First-principles data

PET-MAD, harmonic, at constant volume, on a structure that the potential relaxed and DFT didn't predicts that tetragonal MgWH4 [I41/amd, tetragonal] (element: H) has a harmonic vibrational heat capacity at T = 298 K using a machine-learning force field (MLFF) of 58.8 J/(mol K). DFT (PBEsol) predicts that cubic LiIrGa2 [Fm-3m, cubic] (at a pressure of 6 GPa) has a lowest optical phonon frequency at Γ (imaginary shown as negative) of 167.3 cm^-1, a mean linear thermal expansivity at 300 K of 10.06 ppm/°C, an average Grüneisen parameter at 300 K of 1.768, a heat capacity at constant pressure (300 K) of 92.32 J/(mol K) and a S at 298.15 K of 125.56 J/(mol K). r2SCAN, harmonic, at constant volume predicts that HoScO3 [Pnma] has a constant-volume heat capacity at 298 K (r2SCAN, harmonic approximation) of 98.0 J/(mol K). a learned potential, harmonic, at constant volume, on a structure that the potential relaxed and DFT didn't gives tetragonal Ni2BeZn2 [I4/mmm, tetragonal] (element: Be) a harmonic vibrational heat capacity at T = 298 K using a machine-learning force field (MLFF) of 110.5 J/(mol K). DFT (PBEsol) predicts that Ag2InGaTe4 [I-4] (remark: doubtful: differences from other cells or methods may come from unequal k-meshes, smearings or other settings) has a mean linear thermal expansivity at 300 K of 6.318 ppm/°C, an average Grüneisen parameter at 300 K of 0.691, a heat capacity at constant pressure (300 K) of 194.64 J/(mol K) and a S at 298.15 K of 367.20 J/(mol K). DFT (PBEsol) predicts that rock-salt ScS [Fm-3m, cubic] (at a pressure of 7.5 GPa) has a mean linear thermal expansivity at 300 K of 8.975 ppm/°C, an average Grüneisen parameter at 300 K of 1.668, a heat capacity at constant pressure (300 K) of 44.82 J/(mol K) and a S at 298.15 K of 48.24 J/(mol K). Experimentally, AlN (P63mc) has a linear thermal expansion coefficient of 2.56 10⁻⁶/K (295 K, compiled room-temperature measurements), a heat capacity of 30.2 J/(mol K) (300 K, tabulated as constant-volume specific heat) and a standard entropy of 20.17 J/(mol K) (298.15 K). DFT (PBEsol) gives AlN a mean linear thermal expansivity at 300 K of 2.928 ppm/°C, an average Grüneisen parameter at 300 K of 0.732, a heat capacity at constant pressure (300 K) of 30.60 J/(mol K) and a S at 298.15 K of 20.82 J/(mol K). Experimentally, NbB2 (P6/mmm) has a linear thermal expansion coefficient of 8 10⁻⁶/K, a heat capacity of 48 J/(mol K) (hexagonal) and a standard entropy of 37.4 J/(mol K) (hexagonal, 298 K). PET-OMAD-S (machine-learned potential) predicts that AlB2-type NbB2 [P6/mmm] has a mean linear thermal expansivity at 300 K of 8.383 ppm/°C, an average Grüneisen parameter at 300 K of 2.078, a heat capacity at constant pressure (300 K) of 50.73 J/(mol K) and a S at 298.15 K of 40.71 J/(mol K). r2SCAN+rVV10, harmonic predicts that trigonal K2CaGe2Te2O12 [P-3, trigonal] has an edge wavenumber ratio ν_high/ν_low for the first gap in the r2SCAN lattice vibration spectrum (1 in the absence of a gap) of 1.08, a ZPVE (r²SCAN) of 72.1 meV/atom and a phonon entropy at 298 K calculated with r2SCAN of 340 J/(mol K). DFT-LDA predicts that L10 PdAu has a mean linear thermal expansivity at 300 K of 10.47 ppm/°C, an average Grüneisen parameter at 300 K of 2.506, a heat capacity at constant pressure (300 K) of 50.26 J/(mol K) and a S at 298.15 K of 78.54 J/(mol K). r2SCAN, harmonic gives MgOsGe2 [Cmcm] an edge wavenumber ratio ν_high/ν_low for the first gap in the r2SCAN lattice vibration spectrum (1 in the absence of a gap) of 1, a ZPVE (r²SCAN) of 34.8 meV/atom and a phonon entropy at 298 K calculated with r2SCAN of 121.2 J/(mol K). r2SCAN+rVV10, harmonic, at constant volume gives tetragonal TlICl [I4/mmm, tetragonal] a constant-volume heat capacity at 298 K (r2SCAN, harmonic approximation) of 73.5 J/(mol K).